Computed values

With r2SCAN with HSE06 band edges, we obtain for interstitial H in Sn3O4 (P42/mbc) a transition level (1+/1−) above E_v of 1.65 eV and a transition level (1+/1−) below E_c of 0.71 eV. Calculations on AgAu₂Mg₂ (C2/m) with r²SCAN yield an interband part of Im ε(ω) at a photon energy of 0.5 eV of 58, an interband part of Im ε(ω) at a photon energy of 0.75 eV of 40, an interband part of Im ε(ω) at a photon energy of 1 eV of 23, an interband part of Im ε(ω) at a photon energy of 1.25 eV of 15, an interband part of Im ε(ω) at a photon energy of 1.5 eV of 13 and an interband part of Im ε(ω) at a photon energy of 2 eV of 13. With r2SCAN with HSE06 band edges, we obtain for Ba incorporated on the K sublattice in β-salt of tartar (C2/c) (at (0, 0.33, 0.25), Wyckoff 4e, for the growth condition that minimizes the defect's E_f) (remark: further charges may be stable) a formation energy (charge +1, Fermi level at VBM) of -3.08 eV and a formation energy (charge -1, Fermi level at VBM) of 7.31 eV. With r²SCAN, we obtain for K3GdV2O8 (P21/m) a frequency of the highest phonon mode of 939 cm-1, a maximum ω_LO(Γ) of 939 cm-1, a DOS-weighted average phonon frequency ω_av of 327 cm-1, an equivalent Debye temperature for the first phonon frequency moment of 627 K, a largest phonon band gap of 331 cm-1 and a zero-point energy of 60.8 meV per atom. Calculations on B₂EuH₁₄N₂ (Pbcn) with r2SCAN+rVV10 yield an electron effective mass m_e* along the a direction of 0.55 m_e, an electron mass parallel to the b-axis of 0.81 m_e and an electron effective mass along c of 0.82 m_e. With r²SCAN, we obtain for FeGeLaN (P4/nmm) a real part of the dielectric constant at a wavelength of 633 nm of 9.1 and an imaginary part of the dielectric constant at a wavelength of 633 nm of 11. With r²SCAN, we obtain for AlScSi₂Yb (P4₂/mnm) a K_0 of 91 GPa. With r²SCAN, we obtain for Ti4Ru3Ga (P4/mmm) an avg. Bader vol. (Ti) of 9.7 Å^3, an avg. Bader vol. (Ru) of 20.0 Å^3 and an avg. Bader vol. (Ga) of 18.7 Å^3. Calculations on F₅GaRb₂ (P4/mmm) with r²SCAN yield a distance to the convex hull of 8 meV per atom, a cohesive energy E_c of 4.14 eV per atom and a mass per unit volume of 3.72 g/cc. With r2SCAN+rVV10, we obtain for alpha-titanium nitride iodide (T = 600 K) a median phonon group velocity (heat-carrying modes, minimum-κ direction) of 1.6 km s⁻¹ and a median lifetime of phonons carrying heat along the worst-conducting direction of 44 ps. Calculations on CdO₆Rb₂Se₂ (R-3m) with r²SCAN yield a frequency of the highest phonon mode of 814 cm-1, a maximum ω_LO(Γ) of 814 cm-1, a DOS-weighted average phonon frequency ω_av of 288 cm-1, an equivalent Debye temperature for the first phonon frequency moment of 553 K, a largest phonon band gap of 212 cm-1 and a zero-point energy of 53.6 meV per atom. With TM, we obtain for BiCs₂LaSe₄ (P2/m) a formation energy of -1.35 eV per atom. Calculations on CrGa₂Ir₄Sc (P4/mmm) with r²SCAN yield a cell volume per atom of 14.4 Å3/atom. Calculations on OZr₃ (P6₃22) with r²SCAN yield a cell volume per atom of 18.0 Å3/atom. Experimentally, OZr3 (R-3c) has a volume of 17.83 Å³/atom (diffraction). With r²SCAN, we obtain for AlNTi₃ (Cmcm) a free-carrier plasma energy without interband screening of 3.53 eV, an unscreened plasma energy (minimum over polarisation directions) of 1.87 eV, a lowest volume plasmon energy E_p of 15.92 eV, an opaque-surface solar absorptance α_sol of 47 %, a daylight transmittance of a 10 nm film of 25 % and a hyperbolic window width of 0.00 eV. Calculations on GeO₆ScTa (P4₂nm) with r2SCAN shifted to the HSE06 gap yield a direct absorption onset at α = 1 μm⁻¹ of 4.87 eV, a calculated offset of the absorption onset above the band gap of 0.81 eV, a direct absorption onset at α = 10 μm⁻¹ of 5.61 eV, an absorption coefficient at 589 nm from direct transitions of 0.00 per μm and an ideal solar cell efficiency for a 0.5 μm thick absorber with direct absorption only of 0.0 %. Calculations on Ag₂CuO₁₂P₄ (C2/c) with r2SCAN and HSE06 yield an ε_s of 7.8. Calculations on Cd₃LaZr₂ (P4/mmm) with GGA-PBEsol yield a lowest Γ-point phonon frequency excluding acoustic modes (imaginary reported as negative) of 64.65 cm-1. Calculations on LuB2 on AlSb(001) with r²SCAN yield an interfacial energy γ of 1.24 J/m^2. Calculations on C₆Mo₄TcW (P-62m) with r²SCAN yield an elastic shear modulus of 272 GPa and a Young's modulus E of 657 GPa. Calculations on holes in YAg3P2S8 (C2/c) with HSE06 + spin-orbit coupling yield a maximum power factor per unit relaxation time (PF/τ) at 300 K of 7.6 ×10¹⁰ W/(m K² s), a maximum power factor per unit relaxation time (PF/τ) at 600 K of 9.8 ×10¹⁰ W/(m K² s) and a maximum power factor per unit relaxation time (PF/τ) at 900 K of 13 ×10¹⁰ W/(m K² s). With r²SCAN, we obtain for Au₆Ga₂Ge (C2/m) a hyperbolic window width of 0.00 eV and an interband ε_2 averaged over 800–2500 nm of 57. Calculations on InSn (P4/mmm) (-2% [100] uniaxial strain) with HSE yield an average DOS within approximately ±0.2 eV of the Fermi level of 0.433 states/eV per atom and a ⟨v_F⟩ of 12.28 10⁵ m/s. With HSE, we obtain for strontium gallium sulfide (SrGa₂S₄) (Fddd) a calculated smallest direct band-gap energy E_g,dir of 4.01 eV, a mass per unit volume of 3.54 g/cc and a decomposition energy ΔE_d (compound minus competing phases) of -53 meV per atom. Calculations on CoCuNi (P3m1) with SevenNet-0 (machine-learned potential) yield a formation energy of 0.08 eV per atom. Calculations on In₃MgSn₄Sr₂ (P-4m2) with r²SCAN yield a n(Sn 5p) per atom summed over filled states of 3.1 and a mean energy of the filled tin 5p states measured from the Fermi level of -2.76 eV. Calculations on Al₂BaSi₂ (Cmcm) with r²SCAN yield a modulus of the aluminum nuclear quadrupole coupling e²Qq/h of 3.42 MHz, a max. NQR freq. (Al) of 1.01 MHz, a silicon electric field gradient (V_zz) of 1.73 ×10²¹ V/m² and a (V_xx − V_yy)/V_zz at the Si site of 0.34. With r2SCANh, we obtain for Al₅Cd₆Cu₆GeS₁₈ (Pm) a calculated band-gap energy (incl. SOC) of 0.76 eV, a mass per unit volume of 4.11 g/cc and a decomposition energy ΔE_d (compound minus competing phases) of 51 meV per atom. With PBE0, we obtain for a pair made of N incorporated on the O sublattice and N incorporated on the O sublattice in indium gallium zinc oxide (InGaZnO₄) (P2/m) (ordered alloy phase) (remark: the host may rearrange around N_O(+2)) a binding energy E_b (N_{O}⁰ + N_{O}²⁺ ⇌ (N_{O}-N_{O})²⁺, positive if bound) of 2.52 eV. Calculations on KMnP (P4/nmm) (T = 300 K) with r²SCAN yield a percentage ratio of third-order to harmonic forces under classical thermal sampling of 21, a percent 4-phonon contribution to τ⁻¹ of heat-carrying phonons of 7 and a percentage contribution of tunneling to thermal conductivity of 1. Calculations on FeO₄Os (P2/c) with HSE yield a calculated VBM–CBM gap of 2.19 eV. Calculations on K2CdGeSeS3 (Cm) with DFT-LDA (remark: doubtful: the result may owe much to the strain of another method's geometry) yield an electron band mass of 0.26 m_e.